Calculated properties

Calculations on cubic Cu$_{2}$AgSn (Fm$\bar{3}$m) with DFT-r2SCAN yield a shear modulus G of 24.7 GPa, an E-modulus of 69.1 GPa, a Poisson ratio of 0.40, a crystal density of 9.39 g/cc, a bulk modulus of 111 GPa and a universal elastic anisotropy index of 11.

Calculations on monoclinic Sc$_{2}$RuSi$_{2}$ (C2/m) with DFT-r2SCAN yield a ρ × λ (worst axis) of 45.8 ×10⁻¹⁶ Ω m².

Calculations on hexagonal manganese tetrathiomolybdate (P$\bar{6}$m2) with r2SCAN+rVV10 yield a band gap pressure coefficient of -61.8 meV/GPa, a calculated volumetric deformation potential of the energy gap of 2.17 eV, a logarithmic derivative of the magnetic moment with respect to volume of 0.38 and a bulk modulus of 35.1 GPa.

Calculations on monoclinic nickel monosilicide (C2/m) with DFT-r2SCAN (remark: metallic, and in good metals electrons carry most of the heat) yield a Pugh ratio (K/G) of 2.40, a longitudinal wave velocity of 6.60 km/s, a shear wave velocity of 3.41 km/s, an average elastic wave velocity v$_{m}$ of 3.82 km/s, a T$_{D}$ of 497 K and an amorphous limit of the lattice thermal conductivity of 1.4 W m-1 K-1. Measurements on NiSi (Pnma) find a Debye temperature of 497 K (single crystal, calorimetric, T^3 term of the low-temperature specific heat).

With r2SCAN+U, we obtain for MgV4O4(PO4)4 (P-1) an effective mass of holes at an angle of 19° to [11$\bar{1}$] of 2.0 m0, an effective hole mass along a direction 16° from the a axis of 2.4 m0 and an effective mass of holes at an angle of 4° to [111] of 7.7 m0.

With DFT-r2SCAN, we obtain for a pair made of an Al-site vacancy and Mg incorporated on the Al sublattice in alpha-alumina (R$\bar{3}$c) (remark: Mg_Al–v_Al(-4) may not be converged; Mg_Al–v_Al can rearrange into a lower defect) a trap level E$_{t}$ − E$_{v}$ (3−/4−) of 2.04 eV.

With DFT-PBEsol, we obtain for orthorhombic Pt$_{2}$PdSi (Fmmm) (remark: without LO-TO splitting) an ω$_{max}$(Γ) of 372 1/cm.

Calculations on a (100) film of Sc$_{2}$Al$_{3}$Ge$_{2}$ (about 10 Å thick (on the ordered crystal's own axes), with In for the outermost Al) with mBEEF yield an electron work function of 4.19 eV.

Calculations on monoclinic C$_{14}$H$_{12}$N$_{2}$O$_{6}$Zn (C2/c) with r2SCAN+rVV10 yield a principal component of the electric field gradient at the nitrogen site of -10.8 ×10²¹ V/m², an electric field gradient asymmetry η at the nitrogen nucleus of 0.37, a N NQCC (absolute value) of 5.36 MHz, a maximum nitrogen nuclear quadrupole resonance (NQR) frequency of 4.51 MHz, a principal component of the electric field gradient at the zinc site of 8.05 ×10²¹ V/m² and an electric field gradient asymmetry η at the zinc nucleus of 0.06.

Calculations on Na3U2PuS6 (C2/m) with DFT-r2SCAN yield an E_above_hull of 0.0 meV per atom, a cohesive energy (E$_{coh}$) of 4.75 eV/atom, a crystal density of 5.69 g/cc and a formation energy per atom including spin-orbit coupling of -1.800 eV/atom.

With r2SCAN+rVV10, we obtain for orthorhombic Ti$_{2}$Se(110) on cubic LiBr(110) a shortest interatomic distance across the interface of 2.59 Å and an interface dipole potential step ΔV of 0.794 eV.

Calculations on amorphous Zr67Sc21Hf12 oxynitride with 49% N with r2SCAN+rVV10 (remark: a learned potential made the glass; this method failed its lab check; its conductivities tend to be low) yield a κ$_{AF}$(300 K) of 0.958 W m-1 K-1 and a 300 K thermal diffusivity of 0.401 mm²/s.

With DFT-r2SCAN, we obtain for monoclinic KSbO$_{2}$ (C2/c) a shear modulus G of 18.4 GPa, an E-modulus of 46.1 GPa, a Poisson ratio of 0.25, a crystal density of 4.25 g/cc, a bulk modulus of 23.2 GPa and a universal elastic anisotropy index of 3.4.

With r2SCAN+rVV10, we obtain for 1T-PtSe2 (P-3m1) a phonon contribution to the Helmholtz free energy (T = 50 K) of 30 meV per atom, a phonon contribution to the Helmholtz free energy (T = 100 K) of 26 meV per atom, a phonon contribution to the Helmholtz free energy (T = 200 K) of 7 meV per atom, a phonon contribution to the Helmholtz free energy (T = 298 K) of -23 meV per atom, a phonon contribution to the Helmholtz free energy (T = 600 K) of -157 meV per atom and a phonon contribution to the Helmholtz free energy (T = 1000 K) of -396 meV per atom.

With r2SCAN+rVV10, we obtain for monoclinic AuTa$_{2}$Se$_{6}$ (C2/m) an Au–Se nearest-neighbor distance of 2.52 Å and a Ta–Se nearest-neighbor distance of 2.61 Å.

With DFT-r2SCAN, we obtain for cubic Ba$_{4}$In$_{10}$Sn$_{13}$ (I$\bar{4}$3m) a frequency of the lowest-lying optical mode of 19 1/cm, a frequency of the highest optical mode at q = 0 neglecting LO–TO splitting of 184 1/cm and an in-phase vibration frequency of Ba and its periodic replicas of 36 1/cm.

With DFT-r2SCAN, we obtain for tetragonal SrPtAl$_{2}$Ge (I4mm) a B$_{0}$ of 87 GPa.

Calculations on triclinic C$_{14}$H$_{18}$N$_{2}$O$_{3}$S (P$\bar{1}$) with r2SCAN+rVV10 yield an electron density-of-states effective mass of 9.5 m0, an effective density of states at the conduction band edge at 300 K of 7.3e+20 cm⁻³, an energy difference between the first and second conduction bands of 0.00 eV, an effective mass of holes of 26 m0, a m$_{h}$* (DOS) of 14 m0 and an effective density of states for holes at T = 300 K of 1.3e+21 cm⁻³.

With r2SCAN+U shifted to the HSE06 gap, we obtain for Ba3Cr2SbO9 (Ama2) a calculated offset of the absorption onset above the band gap of 0.05 eV, an E$_{onset}$ (direct absorption, α = 10/μm) of 1.17 eV, a coefficient of direct absorption for 589 nm light of 1.9 per μm and an ideal solar conversion efficiency of a 0.5 micron thick PV cell without phonon-assisted absorption of 28.8 %.

With DFT-HSE06, we obtain for C13H14Cl2N2Pb (P21/m) a calculated minimum direct band gap of 4.17 eV, a calculated band gap with SOC of 3.96 eV and a calculated smallest direct gap including spin–orbit coupling (SOC) of 4.09 eV.

Calculations on RbInTe2 (I4/mcm) with DFT-r2SCAN yield a volume per atom of 37.4 A^3/atom.

With DFT-r2SCAN, we obtain for Ga3Sb4BN8 (P3m1) a volume per atom of 14.9 A^3/atom.

Calculations on Ag6PbBr8 (Fm-3m) with r2SCAN+rVV10 yield a volume per atom of 25.5 A^3/atom.

With r2SCAN+rVV10, we obtain for Ba3TaP3O (Pnma) a conduction-band effective mass along a of 0.64 m0, a m$_{e}$*[010] of 0.98 m0 and an electron effective mass along c of 1.8 m0.

With DFT-r2SCAN, we obtain for rhombohedral SrPd$_{2}$Ge (R$\bar{3}$m) a real relative permittivity (n² − k²) at 633 nm of -4.3 and an imaginary permittivity ε″ at 633 nm of 6.9.

With DFT-r2SCAN, we obtain for monoclinic Yb$_{2}$GeS$_{4}$ (P2$_{1}$/m) an average Bader volume of Yb of 16.5 Å³, an average Bader volume of Ge of 12.1 Å³ and an average Bader volume of S of 27.8 Å³.

Calculations on the (001) surface of AgCu3In (P-1) (6.1 Å film) with DFT-HSE06 yield a calculated energy gap of 0.00 eV.

Calculations on electrons in SrAlB3O7 (Cmme) with HSE06+SOC yield a maximum power factor per unit relaxation time (PF/τ) at 300 K of 3.7 ×10¹⁰ W/(m K² s), a maximum power factor per unit relaxation time (PF/τ) at 600 K of 10 ×10¹⁰ W/(m K² s) and a maximum power factor per unit relaxation time (PF/τ) at 900 K of 20 ×10¹⁰ W/(m K² s).

Calculations on rhombohedral beryllium sulfide (R3m) (at 300 K) with DFT-r2SCAN yield a phonon frequency at which cumulative κ$_{lat}$ reaches 50% of the total of 145 1/cm and a phonon frequency at which cumulative κ$_{lat}$ reaches 90% of the total of 258 1/cm.

With DFT-r2SCAN, we obtain for monoclinic Al$_{3}$Te$_{5}$ (P2$_{1}$/c) a net magnetic moment μ of 0.00 Bohr magnetons per atom.

With r2SCAN+SOC, we obtain for tetragonal Y$_{2}$FeNi$_{3}$Ge$_{4}$ (P$\bar{4}$m2) a magnetocrystalline anisotropy energy per unit volume of -0.39 MJ/m³ and an E$_{MCA}$ of -0.39 meV per magnetic atom.

Calculations on monoclinic Ga$_{2}$Sn$_{2}$O$_{7}$ (120) (P2$_{1}$/c) with r2SCAN+rVV10 yield a surface semilocal EA of 5.56 eV and a surface semilocal IP of 7.70 eV.